Calculated properties

DFT (r2SCAN) gives rhombohedral ScZrMnCo₃ [R3m] a Sc magnetic moment of -0.47 μ_B, a Zr magnetic moment of -0.57 μ_B, a Mn magnetic moment of 2.92 μ_B and a Co magnetic moment of 1.44 μ_B.
hybrid DFT (HSE06) predicts that a neutral Si-on-Pd antisite in Ca2Pd2Si [Fdd2] (30-atom cell) has a density of states within about 0.4 eV of the Fermi energy of 0.269 states/eV per atom.
r²SCAN with HSE06 band edges gives magnesium on the aluminum site (MgAl) in tetragonal ordered Ga₀.₅Al₀.₅P [I-42d] (under the most favorable growth conditions for the defect) a ΔEf(q = 0) with the Fermi energy at the VBM of 1.69 eV and a ΔEf(q = -1) with the Fermi energy at the VBM of 1.77 eV.
DFT (r2SCAN) gives orthorhombic YMoN₃ [Ama2] (evaluated at temperature T = 600 K) a wavenumber below which vibrational modes carry 50% of the heat current of 67 cm^-1 and a wavenumber below which vibrational modes carry 90% of the heat current of 314 cm^-1.
DFT (r2SCAN) predicts that MgPtTeO6 [P-31c] (at 600 K) has a median mean free path of heat-carrying phonons of 23 nm, a median group velocity vg of the heat carriers of 3.0 km s⁻¹ and a thermal-conductivity-weighted median phonon lifetime of 7.2 ps.
MACE-MPA-0 (machine-learned potential) gives tetragonal FeCo₂Mg₄ [I4/mmm] a mean atomic volume of 16.6 A^3/atom.
As measured, SiC (4H, P63mc) has a defect level below the conduction band of 33 meV (for N, 298 K, donor, N concentration 6e16 cm-3). As measured, SiC (6H, P63mc) has a defect level below the conduction band of 140 meV (for N, donor, cubic C site). r²SCAN with HSE06 band edges gives nitrogen on the carbon site (NC) in 24R-SiC [R3m] (site at 0 0 0.11, multiplicity 3, Wyckoff letter a) a charge-state transition level (+/0) referenced to the VBM of 2.54 eV and a donor ionization energy (+/0) of 0.06 eV.
Experiment gives undoped Rb2ZrCl4Br2 (alloy, Fm-3m) an optical gap of 3.78 eV (optical band gap). DFT (r2SCAN) predicts that tantalum on the zirconium site (TaZr) in tetragonal Rb₂ZrCl₄Br₂ [I4/m] (1 of 4 replaced) has a computed widest DOS gap near the Fermi level EF of 2.942 eV and a computed highest occupied to lowest unoccupied eigenvalue gap of 0.000 eV.